Calculated properties

[HSE06] Na2Zr(BO3)2 (R-3, #148): theoretical min. direct gap = 6.46 eV
[the Bethe-Salpeter equation for an X-ray absorption spectrum (on r2SCAN's bands)] BeNH (beryllium imide) (P4/nmm, #129): Bethe–Salpeter Be 1s photoabsorption cross section at the lowest-energy peak = 2.500 Mb
[PBEsol] half-Heusler HfPtGe (F-43m) (remark: without LO-TO splitting): ω_max(Γ) = 182 1/cm
[PBE] sodium indium oxide Na5InO4 (Pmmn, #59): calculated density = 3.07 g/cm3, formation energy with respect to competing phases = -25 meV per atom, cohesion energy = 3.41 eV atom⁻¹
[HSE06@PBE] InAlP2 (P-4m2), -1.2% uniaxial strain along [100]: theoretical direct gap Eg,dir = 2.468 eV; vs measured: In0.5Al0.5P (zincblende random alloy, F-43m): smallest direct gap 2.6 eV (film, low-temperature optical absorption)
[HSE06@PBE] fluorite cadmium fluoride: theoretical band gap = 5.10 eV; vs measured: band gap 8.0 eV (cubic fluorite)
[HSE06] strontium thorium iodide SrThI6 (P-31c, #163): theoretical min. direct gap = 4.23 eV
[r²SCAN] monoclinic double perovskite La2MgHfO6: calculated density = 7.28 g/cm3, formation energy with respect to competing phases = -3 meV per atom, cohesion energy = 6.93 eV atom⁻¹